{"formula": "Zr3Ge", "sg": "Pm-3n", "case": "on the lattice of Nb3Ge", "xc": "GGA-PBEsol", "computed E_g [eV]": 0.0, "lab value": "unstrained Zr3Ge (tP32 (Ti3P), P42/n): band gap = 0 eV (a metal, no gap)"}
{"formula": "cubic KBaRhF6", "sg": "F-43m, no. 216", "xc": "HSE06 hybrid DFT", "computed E_g [eV]": 4.6}
{"formula": "monoclinic AlInGa2P3As", "sg": "Cm, no. 8", "xc": "HISS", "computed E_g [eV]": 2.4}
{"formula": "trigonal Rh4NiCu5", "sg": "P3m1, no. 156", "case": "+1% (0001) biaxial strain", "xc": "HISS", "computed E_g [eV]": 0.0}
{"formula": "orthorhombic CdAsP", "sg": "Pna2_1, no. 33", "xc": "HSE06 hybrid DFT", "computed E_g [eV]": 1.8}
{"formula": "monoclinic Rb3Tl2InCl6", "sg": "C2/m, no. 12", "xc": "r2SCAN+rVV10", "computed E_g [eV]": 3.2}
{"formula": "wurtzite zinc sulfide", "sg": "P6_3mc, no. 186", "xc": "BLYP+U", "computed E_g [eV]": 1.9, "lab value": "band gap = 3.91 eV (2H, 2 K, gap at Gamma)"}
{"formula": "rhombohedral K2BaZn3F12", "sg": "R-3m, no. 166", "xc": "HSE06 hybrid DFT", "computed E_g [eV]": 0.0}
{"formula": "monoclinic Tl2TeI6", "sg": "P2_1/c, no. 14", "xc": "r2SCANh", "computed E_g [eV]": 2.3, "lab value": "optical gap = 1.47 eV (optical)"}
{"formula": "tetragonal Nb2TiMoC4(100)", "sg": "I-4m2, no. 119", "case": "t_film = 11.0 Å", "xc": "HSE06 hybrid DFT", "computed E_g [eV]": 0.0}
{"formula": "NiAs-type scandium monotelluride", "xc": "MS0", "computed E_g [eV]": 0.0}
{"formula": "Ag2InAlTe4", "sg": "I-4", "xc": "revTPSS", "computed E_g [eV]": 0.8}
{"formula": "tetragonal ThMgSbN", "sg": "P4/nmm, no. 129", "xc": "HSE06 hybrid DFT", "computed E_g [eV]": 1.2}
{"formula": "rhombohedral TaN2H", "sg": "R3m, no. 160", "xc": "HSE06 hybrid DFT", "computed E_g [eV]": 2.9}
{"formula": "Ir4Bi4Se3S", "sg": "R3", "xc": "HSE06 hybrid DFT", "computed E_g [eV]": 1.2}
{"formula": "orthorhombic LiGeS2", "sg": "Pbam, no. 55", "xc": "HSE06 hybrid DFT", "computed E_g [eV]": 1.9}
{"formula": "V2O3F", "sg": "Amm2", "xc": "r2SCAN+U", "computed E_g [eV]": 0.6}
{"formula": "zincblende cadmium telluride", "sg": "F-43m, no. 216", "case": "-2% (110) biaxial strain", "xc": "DD-RSH-CAM", "computed E_g [eV]": 1.7, "lab value": "unstrained CdTe (zinc blende, F-43m): band gap = 1.5 eV"}
{"formula": "tetragonal Cs2AgCl7", "sg": "I4/mmm, no. 139", "xc": "DD-RSH-CAM", "computed E_g [eV]": 2.5}
{"formula": "tetragonal RbNaCa2P2", "sg": "P4mm, no. 99", "xc": "DD-RSH-CAM", "computed E_g [eV]": 2.1}
{"formula": "trigonal K3ZnNp2O9", "sg": "P-3m1, no. 164", "xc": "HSE06 hybrid DFT", "computed E_g [eV]": 2.1}
{"formula": "orthorhombic CdP", "sg": "Pbca, no. 61", "xc": "HSE06 hybrid DFT", "computed E_g [eV]": 1.1}
{"formula": "triclinic C32H30N4O4", "sg": "P-1, no. 2", "xc": "HSE06 hybrid DFT", "computed E_g [eV]": 4.7}
{"formula": "tetragonal Rb2TcCl5F", "sg": "I4mm, no. 107", "xc": "r2SCAN+rVV10", "computed E_g [eV]": 2.0}